MgTaPt2 (Pmm2) | MS2 (remark: doubtful: it includes the strain energy of another functional's geometry) | ΔE_f -0.7 eV atom⁻¹
K3PuO4(OH)2·2H2O (P21/c) | r²SCAN+U | opposite-spin valence band edge below the VBM 0.15 eV | conduction band edge splitting ΔE_c between spin channels 0.10 eV
CdHgZnTe₃ (P3m1) | MACE-MPA-0 (machine-learned potential) | incompressibility 37 GPa
Sc2TaPt3 (Immm) | SOGGA11 | ΔE_f -1.1 eV atom⁻¹
zircon-type YPO₄(100) covered by Mo(110) | r²SCAN+rVV10 with HSE06 band edges | electron injection barrier 3.34 eV
Y2NH3 (Pn-3m) | DFT-r2SCAN | total magnetic moment per atom 0.0 μB/atom
Na₃GeTe₃ (P2₁/c), (010) facet, terminated by Na over Te, from the bulk band edges | DFT-HSE06 | surface EA 2.5 eV
rutile VO2 (P42/mnm) | DFT-r2SCAN | average volume per atom 10 Å3/atom; vs experiment: volume 9.77 Å³/atom (diffraction)